At the DFT-r2SCAN level, In6Ni4Y (space group I-42m) shows an interband ε2 (3 eV) of 17 and an interband ε2 (5 eV) of 7.5.
According to DFT-r2SCAN, Ag6SbZn (space group P-1) has a field gradient Vzz (Zn) of 6.58 ×10²¹ V/m², a field gradient's asymmetry (Zn) of 0.50, a quadrupole coupling size (Zn) of 19.4 MHz, a highest NQR line (Zn) of 5.57 MHz, a field gradient Vzz (Sb) of 8.60 ×10²¹ V/m² and a field gradient's asymmetry (Sb) of 0.28.
According to DFT-r2SCAN, Mg4Pd15Zr (space group P4/mmm) has a magnetic moment of 0.00 μB/atom.
According to SOGGA, the (100) surface of CaRh2GaSi (space group P4/nmm) (8.2 Å film) has a density of states within about 0.2 eV of the Fermi level of 0.424 states/eV per atom.
At the DFT-HSE06 level, KSbSn (space group P63mc) shows a theoretical band gap of 0.78 eV. Experiment gives it an optical gap of 0.54 eV (from a Tauc plot for an indirect gap, at an unstated temperature, by diffuse reflectance).
According to DFT-HSE06, NiPd5Si3 (space group I-4m2) has a volume of 14.7 Å³/atom.
According to r²SCAN + spin-orbit coupling, electron transport in HfLa2N2S2 (space group I4/mmm) (remark: The undoped crystal's own electrons and holes change the coefficient by 10 μV/K or more up to 10¹⁸ per cm³ at 900 K, and the second set's often at heavier doping and lower temperature too. Those values hang on the gap, and on giving electrons and holes the same relaxation time. r2SCAN usually makes a gap too narrow. HSE06 gives these bands a gap of 1.62 eV) has a highest power factor over relaxation time (300 K) of 8.0 ×10¹⁰ W/(m K² s), a highest power factor over relaxation time (600 K) of 24 ×10¹⁰ W/(m K² s) and a highest power factor over relaxation time (900 K) of 46 ×10¹⁰ W/(m K² s).
According to SevenNet-l3i5 (machine-learned potential), Ni5GeAs (space group P4/mmm) (remark: without LO-TO splitting) has a highest zone-center phonon of 276 cm-1.
At the r²SCAN with spin-orbit coupling in second variation level, CoFeIrPt (space group P4/mmm) shows an orbital moment of the most magnetic atom in r2SCAN of 0.067 μB.
At the DFT-r2SCAN level, beta-Ag2MoO4 shows an energy above hull of 0.0 meV/atom, a cohesive energy of 4.56 eV/atom and a density of 6.21 g/cm³. When it is measured, the density is 6.18 g/cm³.
According to r²SCAN+rVV10, monoclinic Cl3Cr has a formation energy of -1.59 eV/atom. Experimentally, it has a formation enthalpy of -570.3 kJ/mol, or -1.478 eV/atom (monoclinic, 298 K).
At the DFT-r2SCAN level, LiO12P4Yb (space group C2/c) shows a cohesive energy of 5.44 eV/atom, a density of 3.78 g/cm³ and a formation energy with spin-orbit coupling of -2.597 eV/atom.
According to PET-OMat-S (machine-learned potential), HfIrSn (space group F-43m) has a volume of 21.5 Å³/atom.
According to DFT-r2SCAN, Be2MgSe3 (space group Cc) has a highest phonon frequency of 545 cm-1, a highest longitudinal phonon frequency at gamma of 533 cm-1, a mean phonon frequency of 270 cm-1, a Debye temperature of the mean phonon frequency of 518 K, a widest phonon gap of 80 cm-1 and a zero point energy of 50.2 meV/atom.
According to r²SCAN+U, CoScO3 (space group Pnma) has an energy above hull of 46 meV/atom and a density of 5.45 g/cm³.
According to DFT-HSE06, Ge2HfTe2Ti (space group P4mm) has a formation energy of -0.70 eV/atom.
According to DFT-r2SCAN, Ba7Pt3 (space group P63mc) has a mean Bader charge (Ba) of 0.82 e and a mean Bader charge (Pt) of -1.90 e.
According to HSEsol, Ru (10-11) (6.1 Å slab) has a work function of 5.01 eV. Experimentally, Ru (hcp, P63/mmc) has a work function of 4.71 eV (298 K).
At the DFT-r2SCAN level, Nd3B2N4 (space group Immm) shows an elastic constant (C44) of 106 GPa, an elastic constant (C55) of 72.1 GPa and an elastic constant (C66) of 73.5 GPa.
At the DFT-r2SCAN level, Fe2Pd3Pt2 (space group Cmmm) shows a magnetic moment of 0.00 μB/atom.
According to BEEF-vdW, HfOZr3 (space group R-3m) has a density of states within about 0.4 eV of the Fermi level of 0.849 states/eV per atom.
According to DFT-HSE06, O6Sr2TaTm (space group P21/c) has a density of 7.48 g/cm³ and an energy above competing phases of -45 meV/atom.
According to r²SCAN+U shifted to the HSE06 gap, O6Ra2ScU (space group Fm-3m) has a refractive index at long wavelengths of 2.04, an electronic permittivity of 4.16, a refractive index at 589 nm of 2.08, a Abbe number of 37, an onset of direct absorption at 1 per μm of 5.34 eV and a theoretical onset above band gap of 1.31 eV.
According to r²SCAN+rVV10, C13H12Cl2N4OPb (space group P-1) has an electrons per atom (filled shells, O 2p) of 4.6, a band centre from the valence band top (filled shells, O 2p) of -3.61 eV, an electrons per atom (filled shells, N 2p) of 3.4, a band centre from the valence band top (filled shells, N 2p) of -4.76 eV, an electrons per atom (filled shells, H 1s) of 0.7 and a band centre from the valence band top (filled shells, H 1s) of -6.10 eV.
At the DFT-r2SCAN level, Pt3Zn2Zr (space group P-3m1) shows a mean Bader basin volume (Zr) of 12.3 Å³, a mean Bader basin volume (Pt) of 20.4 Å³ and a mean Bader basin volume (Zn) of 10.9 Å³.
At the DFT-HSE06 level, AgBaC2 (space group P4/mmm) (remark: doubtful: it includes the strain energy of another functional's geometry) shows a formation energy of 1.82 eV/atom.
At the DFT-r2SCAN level, As2BaRh2 (space group C2/c) shows a resistivity times mean free path along worst axis of 38.9 ×10⁻¹⁶ Ω m².
At the r²SCAN+rVV10 shifted to the HSE06 gap level, TlMgInCl6 (space group P-31c) shows a refractive index at 589 nm (across c) of 1.83 and a refractive index at 589 nm (along c) of 1.84.
According to HSE06 + spin-orbit coupling, electron transport in InSe3 (space group P1) has a highest power factor over relaxation time (600 K) of 16 ×10¹⁰ W/(m K² s) and a highest power factor over relaxation time (900 K) of 26 ×10¹⁰ W/(m K² s).
According to r²SCAN+rVV10 with HSE06 band edges, BaTiO3(11-20) (R3m) on top of Zn3P2(100) (P42/nmc) has a valence offset (film less substrate) of -3.35 eV and a conduction offset (film less substrate) of -0.854 eV.
At the r²SCAN+rVV10 level, O8RuS2 (space group C2/m) shows an electrons per atom (filled shells, Ru 4d) of 5.9, a band centre from the valence band top (filled shells, Ru 4d) of -2.83 eV, an electrons per atom (filled shells, S 3p) of 1.3, a band centre from the valence band top (filled shells, S 3p) of -6.91 eV, an electrons per atom (filled shells, O 2p) of 4.7 and a band centre from the valence band top (filled shells, O 2p) of -3.82 eV.
According to DFT-r2SCAN, AsNiTi (space group Pnma) has an electrons per atom (filled shells, As 4p) of 3.9 and a band centre from the Fermi level (filled shells, As 4p) of -5.14 eV.